Calculated properties

## tetragonal GeS2 (I-42d)
HSEsol results
calculated band gap: 3.63 eV
observed: GeS2 (amorphous): optical gap 3.2 eV (298 K, approximate)

## fluorite-type AuIn2
DFT-PBEsol results
density of states within about 0.2 eV of the Fermi level: 0.340 states/eV per atom
mean Fermi velocity: 11.67 10⁵ m/s
shear modulus (Hill average): 21.70 GPa
Young's modulus (Hill average): 58.98 GPa
elastic constant C11: 94.13 GPa
elastic constant C12: 57.49 GPa

## AuNbS2 (P-6m2)
DFT-r2SCAN results
density: 7.82 g/cm³
energy above competing phases: -42 meV/atom
cohesive energy: 4.89 eV/atom
states at Fermi level: 0.05 per eV per atom

## Ce2CoNi3 (R-3m)
DFT-PBE results
bulk modulus: 125 GPa

## MgPdF6 (magnesium palladium fluoride) (R-3)
DFT-r2SCAN results
Fröhlich coupling α of the electrons: 6.17
Fröhlich coupling α of the holes: 4.89
binding of the holes' large polaron: 331.5 meV
mean energy of the longitudinal polar phonons: 63 meV
electronic permittivity behind the polarons: 2.80

## BeZn2SSe2 (P3m1)
DFT-HSE06 results
calculated band gap: 3.08 eV

## Cs2KAu3Sb2 (cesium potassium gold antimonide) (R-3m), temperature: 600, bands: hse06, doping: 20
r2SCAN's bands fitted to HSE06's (with spin-orbit coupling) results
band gap of the bands used, in HSE06 with spin-orbit coupling, negative for an overlap: 1.62 eV

## SrFeO2F (Ima2)
r2SCAN+U results
density: 5.17 g/cm³
energy above competing phases: 58 meV/atom

## LaPtSn3 (I4mm)
DFT-r2SCAN results
volume: 25.8 Å³/atom

## InAlN2 (P3m1), +1.6% biaxial strain in the (0001) plane
DFT-PBEsol results
bulk modulus: 148 GPa

## ThTe2Br2 (C2/m)
DFT-HSE06 results
calculated band gap: 0.92 eV

## CaPoF6 (R-3)
r2SCAN+rVV10 results
volume: 16.5 Å³/atom

## H|Si2|H with 15×10¹² electrons per cm²
LDA (rigid bands) results
Stark shift of the gap: -5 meV
gate voltage: 1.94 V
capacitance-equivalent thickness: 1.67 nm

## AgNbSe2 (silver niobium selenide) (P63mc)
DFT-HSE06 results
calculated band gap: 0.23 eV

## PtI3 (platinum iodide) (C2/c)
r2SCAN+rVV10 results
density: 7.21 g/cm³
energy above competing phases: -4 meV/atom
cohesive energy: 2.80 eV/atom
observed: density 7.414 g/cm³

## KBr·2H2O (I-42d)
DFT-r2SCAN results
density: 2.20 g/cm³
energy above competing phases: 36 meV/atom
cohesive energy: 3.40 eV/atom

## SnSiO4 (I41/a)
PET-OMAD-S (machine-learned potential) results
volume: 9.8 Å³/atom

## intermetallic DyPtGa (Pnma)
a learned potential, quasi-harmonic to first order, on a structure that the potential relaxed and DFT didn't results
thermal expansion along c at 300 K by a learned potential: 9.4 10⁻⁶/K

## K3Sb2 (potassium antimonide) (P4/mbm)
DFT-r2SCAN results
volume: 41.2 Å³/atom

## Na2HgF4 (Cmmm)
DFT-r2SCAN results
magnetic moment: 0.00 μB/atom

## RbMgMnSb2 (rubidium magnesium manganese antimonide) (P4222)
DFT-r2SCAN results
largest atomic moment: 4.12 μB
magnetisation: 0.29 T
size of the spin polarisation at Fermi level: 100 %
lead of parallel spins over the best other order: 26 meV per magnetic atom

## NbP2 (niobium phosphide) (C2/m)
DFT-PBEsol results
mean distance from the P site to its first shell of neighbours: 2.637 Å

## Lu2InGaO6 (lutetium indium gallium oxide) (P-6m2)
DFT-PBE results
hole mass (harmonic mean over directions): 1.193 m_e

## intermetallic TiTaAl2 (P4/mmm)
MACE-MPA-0 (machine-learned potential) results
lowest optical phonon at the zone centre (negative if imaginary): 111.8 cm⁻¹

## orthorhombic YAlO3, temperature: 300, grain: 20
DFT-r2SCAN results
lattice thermal conductivity in its best direction at 300 K by the Boltzmann equation in r2SCAN: 12.39 W/(m K)
mean lattice thermal conductivity with one isotope of each element at 300 K by the Boltzmann equation in r2SCAN: 11.41 W/(m K)
share of the heat-carrying phonons' scattering that is by four-phonon collisions at 300 K by the Boltzmann equation in r2SCAN: 3 %
free path beyond which half of the heat is carried at 300 K by the Boltzmann equation in r2SCAN: 86.5 nm

## intermetallic VNi2 (Fd-3m)
DFT-r2SCAN results
shear modulus: 110.5 GPa
Young's modulus: 279 GPa

## BiTi2PS2 (R-3m)
DFT-r2SCAN results
formation energy: -1.14 eV/atom

## talc-1A (Mg3Si4O10(OH)2)
r2SCAN+rVV10 results
volume: 10.6 Å³/atom
observed: volume 10.12 Å³/atom (diffraction)

## La2Ir2I (lanthanum iridium iodide) (P-6m2)
DFT-r2SCAN results
density: 9.03 g/cm³
cohesive energy: 5.80 eV/atom
states at Fermi level: 0.76 per eV per atom

## Be (P63/mmc), under an applied pressure of 5 GPa
PBE+D3 results
volume: 7.3 Å³/atom
observed: Be (P63/mmc) at ambient pressure: volume 8.11 Å³/atom (diffraction)

## SmBi(PO4)2 (P21)
DFT-r2SCAN results
remark: 4f moments left out
magnetic moment: 0.00 μB/atom

## Li3Mg2Pd3Ge3 (lithium magnesium palladium germanide) (P3m1), wavelength: 532, thickness: 10
DFT-PBEsol results
redness a*: 7
yellowness b*: 57
chroma C*: 57
share of sunlight that a flat surface absorbs: 27 %
transmittance of daylight through a film 10 nm thick: 73 %
width of the hyperbolic range of photon energy: 0.00 eV